PuNi3-type GdFe3 [R-3m] by DFT (r2SCAN) -> total magnetic moment per atom 0.15 μB/atom [measured: saturation moment per atom 0.4025 μB (2 K, SQUID magnetometry)]
monoclinic Ba2Sr5Ca2 [#12] by DFT (r2SCAN) -> total magnetic moment per atom 0.00 μB/atom
triclinic Rb2B10O14(OH)4·H2O [#2] by DFT (r2SCAN) -> total magnetic moment per atom 0.00 μB/atom
tetragonal ScCrO4 [#141], started as Fddd by DFT (LDA) -> total magnetic moment per atom 0.16 μB/atom
orthorhombic Ba2CuTe3 [#63] by DFT (r2SCAN) -> total magnetic moment per atom 0.00 μB/atom
ZnGa3As4 [I-42m] by DFT (r2SCAN) -> total magnetic moment per atom 0.00 μB/atom
monoclinic Fe2GeI8 [#12] by r²SCAN+U+rVV10 -> total magnetic moment per atom 0.00 μB/atom
tetragonal Fe4Pd15Pt [#123] by DFT (r2SCAN) -> total magnetic moment per atom 0.94 μB/atom